## (001)-oriented B1 silver(I) chloride surface, film 11.2 angstroms in thickness
PET-MAD-S 1.6 (machine-learned potential) results
γ_surf: 0.21 J/m2

## SrSnN2 (I-42d, no. 122)
r²SCAN results
calculated density: 5.72 g/cm3
ΔE vs. competing phases: 0 meV per atom
cohesive energy per atom: 4.15 eV atom⁻¹

## SrB2O2F4 (P21/c, no. 14)
PBE results
volume: 13.0 Å^3/atom

## Cu2MnSn (Fm-3m)
r2SCAN+rVV10 results
formation energy: -0.01 eV atom⁻¹

## alpha-wolfram
PBEsol results
ν (Hill average): 0.295
polycrystalline longitudinal sound velocity: 5.230 km s⁻¹
S-wave velocity of the polycrystalline material: 2.819 km s⁻¹
Debye temperature Θ_D from the average sound velocity: 374.3 K
average DOS within approximately ±0.4 eV of the Fermi level: 0.487 states/eV per atom
experiment: Poisson's ratio 0.288 (bcc alpha-W, surface Brillouin spectroscopy), longitudinal speed of sound 5.41 km/s (bulk (plate) velocity, drawn), transverse speed of sound 2.89 km/s (polycrystal, 295 K), Debye temperature 405 K

## Sc3AlN4 (I4/mmm), +0.5% biaxial strain in the (001) plane
PBEsol results
volume: 10.6 Å^3/atom

## TlSmS2 (R-3m)
vdW-DF-cx results
remark: 4f moments left out
magnetic moment per atom: 0.00 μB/atom

## rocksalt thallous chloride (Fm-3m, no. 225)
an optimally tuned hybrid (PBE-based) results
tuned short-range Fock exchange fraction α: 36.3 %
Wannier function spread (tuning orbital): 3.66 Å²